- CuF6HgK2 [I4/m, No. 87]: HSE06 calculated VBM–CBM gap 3.66 eV
- C10Cs [Im-3, No. 204]: r²SCAN ΔE_hull 249 meV atom⁻¹, crystal binding energy relative to isolated atoms 6.80 eV/atom, crystal density 3.02 g cm⁻³ [measured: density 3.08 g/cm³ (bcc, powder, X-ray Rietveld refinement)]
- FO3STl [Pnma, No. 62]: r²SCAN K/μ 2.99, longitudinal wave speed c_L 2.57 km/s, shear wave velocity 1.24 km/s, v_m 1.39 km/s, Θ_D 164 K, glass limit of κ_lat 0.44 W/(m K)
- AsPrTe [Pnma, No. 62]: HSE06 average volume per atom 27.6 Å³/atom [measured: volume 26.90 Å³/atom (153 K, diffraction)]
- MgSe2Zn [P3m1, No. 156]: r²SCAN m_n* parallel to the (001) plane 0.14 m₀, electron mass parallel to the c-axis 0.16 m₀
- BaNd2O5Pt [P4/mbm, No. 127], (100) surface plane, Nd termination above 2 O: r²SCAN (remark: The ionisation energy lies outside the usual range, so it may be wrong; 4f levels left out) offset of the empty surface band minimum below the bulk CBM 2.23 eV, tensile surface stress τ averaged over in-plane directions 0.4 N/m
- O10P2SrV2 [Fdd2, No. 43], temperature: 300 K: r²SCAN+U lattice component of thermal conductivity (κ_l) 4.3 W/(m K), isotopically pure lattice thermal conductivity 4.3 W/(m K), κ_L at 100 nm grain size 3.1 W/(m K), lattice thermal diffusivity (D_lat) 1.8 mm²/s, isochoric volumetric heat capacity 2.41 MJ/(m³ K), heat-capacity-weighted anharmonic phonon linewidth as a percentage of frequency 1.5
- PdRhSr6 [C2/m, No. 12]: r²SCAN+rVV10 bulk resistivity times mean free path along the axis where the product is largest 51.8 ×10⁻¹⁶ Ω m²
- anorthite (CAS2) [P-1, No. 2], electrons: r²SCAN + SOC 300 K Seebeck coefficient when doped to 1e+18 carriers per cubic centimeter -398 uV/K, 300 K Seebeck coefficient when doped to 1e+19 carriers per cubic centimeter -207 uV/K, 300 K Seebeck coefficient when doped to 1e+20 carriers per cubic centimeter -64 uV/K
- Al4BaO7 [C2/c, No. 15]: r²SCAN ΔE_hull 17 meV atom⁻¹, crystal binding energy relative to isolated atoms 6.33 eV/atom, crystal density 3.58 g cm⁻³
- GaPd6SnSr2 [C2/m, No. 12]: r²SCAN Ga NQCC (absolute value) 53.5 MHz, maximum gallium nuclear quadrupole resonance (NQR) frequency 26.8 MHz, principal EFG component V_zz at the Sn site -21.8 ×10²¹ V/m², electric field gradient asymmetry η at the tin nucleus 0.06
- As2HLi2Mn2 [I4/mmm, No. 139]: r²SCAN abs. cross section per particle volume (small sphere in water, 400–700 nm) 17 μm²/μm³, abs. cross section per particle volume (small sphere in water, 700–1350 nm) 9.1 μm²/μm³